Computed values

SrCd2Ga2 [I4/mmm] by PET-OMAD-S (machine-learned potential) → volume 23 Å³/atom
Be2Th3Si3H [P-62m] by linear response in PBEsol → electron-phonon coupling λ 0.30
CrF2 [P42/mnm] by r²SCAN+U → largest atomic moment 3.16 μB, magnetisation 1.12 T, lead of parallel spins over the best other order 2.9 meV per magnetic atom; vs experimental value: CrF2 (distorted rutile, P21/c): ordered moment = 3.96 μB (for Cr)
InScN2 [R3m], at 2.5 GPa by GGA-PBEsol → mean electron effective mass 0.20 m_e
Cs2Mn2CrSe4 [Ibam] by r²SCAN → density 4.60 g/cm³, energy above competing phases 37 meV/atom, cohesive energy 3.50 eV/atom
GaInS3 [P3m1] by r²SCAN+rVV10 → net magnetic moment 0.0 μB/atom
InPS4 (11-1) surface [C2/m] by r²SCAN+rVV10 → surface energy 0.3 J/m2
Mn2KAsS [Cmmm] by r²SCAN → density 3.69 g/cm³, energy above competing phases 6 meV/atom, cohesive energy 3.57 eV/atom
TaGeAs [P4/nmm] by r²SCAN → density 10.74 g/cm³, energy above competing phases 33 meV/atom, cohesive energy 5.29 eV/atom, states at Fermi level 0.26 per eV per atom
Heusler AlHfNi2 by r²SCAN → density 9.72 g/cm³, cohesive energy 5.45 eV/atom, states at Fermi level 0.67 per eV per atom
Fe2MoB4 [Immm] by r²SCAN → density 7.11 g/cm³, energy above competing phases 30 meV/atom, cohesive energy 5.99 eV/atom, states at Fermi level 0.31 per eV per atom
β-MoSi2 (0001) surface [P6222], 8.8 Å film by PET-MAD-S 1.6 (machine-learned potential) → surface energy 1.9 J/m2
RbH3S2 [Cmc21] by r²SCAN+D3 → formation energy -0.5 eV/atom
Ni2OsC6N6 [P-31m] by GGA-PBEsol → largest atomic moment 1.40 μB, magnetisation 0.00 T, lead of parallel spins over the best other order -35 meV per magnetic atom
SnP3 [R-3m] by optB86b-vdW → density 4.19 g/cm³, energy above competing phases -19 meV/atom, states at Fermi level 0.24 per eV per atom; vs experimental value: density = 4.1 g/cm³ (273 K)
ThCo2B6 [Immm] by r²SCAN → largest atomic moment 0.51 μB, magnetisation 0.16 T, size of the spin polarisation at Fermi level 3 %, lead of parallel spins over the best other order 7 meV per magnetic atom
tetragonal AgI [P4/nmm], two-dimensional (2D) nanosheet, 2 layers by PBE+D3(BJ) → cleavage energy 0.3 J/m2
β-PbF2, at 15 GPa by GW (G0W0 from PBEsol) → calculated smallest direct gap 6.558 eV; vs experimental value: PbF2 (CaF2 type, Fm-3m) at ambient pressure: band gap = 5.0 eV (approximate)
VSeS [P21/m], double counting: fixed, kelvin: 600 by PBEsol+DMFT at 600 K with a fixed double counting, paramagnetic → paramagnet's gap by DMFT 0.0 eV, mass enhancement by DMFT 1.7, electronic heat capacity coefficient γ by DMFT, per formula unit 17.3 mJ/(mol K²), paramagnet's largest lasting local moment along one axis by DMFT 0.7 μB, largest instantaneous local moment along one axis by DMFT 1.91 μB
Pd3KBr7 [P2] by r²SCAN+rVV10 → net magnetic moment 0.0 μB/atom
NbB2 [P63/mmc] by r²SCAN → largest atomic moment 0.27 μB, magnetisation 0.26 T, size of the spin polarisation at Fermi level 42 %, lead of parallel spins over the best other order 3 meV per magnetic atom
CaH4B2O6 [C2/c] by r²SCAN+rVV10 → density 2.59 g/cm³, energy above competing phases -3 meV/atom, cohesive energy 5.29 eV/atom; vs experimental value: density = 2.54 g/cm³ (vimsite)
L21 AlZnCu2 by linear response in PBEsol → electron-phonon coupling λ 0.27
Ni6Co9Fe2Y2 [R-3m] by r²SCAN → lead of parallel spins over the best other order 128 meV per magnetic atom
CaC2 [Immm] by r²SCAN+rVV10, for the best-conducting or the mean polarisation → photon energy at which transitions between bands give an ε2 of 1 for the best-conducting or the mean polarisation 1.34 eV, energy of the lowest plasmon for the best-conducting or the mean polarisation 1.66 eV
defect chalcopyrite CdAl2Se4 [I-4] by PBEsol+D3 → calculated band gap 2.1 eV; vs experimental value: band gap = 3.08 eV (13 K, optical energy gap)
marcasite-type CuSe2 by GGA-PBEsol → resistivity at 300 K of a square wire 8 nm wide 35.3 μΩ cm, product of density and phonon-limited resistivity at 300 K 162.8 μΩ cm g/cm³
ZrScN2 [R-3m] by GGA-PBEsol → logarithmic mean energy of the phonons that couple 41.1 meV, London penetration depth without defects 36 nm, coherence length without defects 418 nm, spread of the superconducting gap over the Fermi surface 37 %, product of λ and the phonons' mean square energy 1050 meV²
cubic BAs [F-43m], +3% biaxial strain in the (001) plane by r²SCAN → mean electron effective mass 0.30 m_e
CoLiO2 [Pna21] by r²SCAN+U → lead of parallel spins over the best other order -147 meV per magnetic atom
ZrHf2S6 [C2/m], two-dimensional (2D) nanosheet, 1 layer by LDA (remark: doubtful: it includes the strain energy of another functional's geometry) → formation energy -1.7 eV/atom
Ru2WB5 [P-6m2] by time-dependent LDA → main peak of electron energy loss by TDDFT 27.0 eV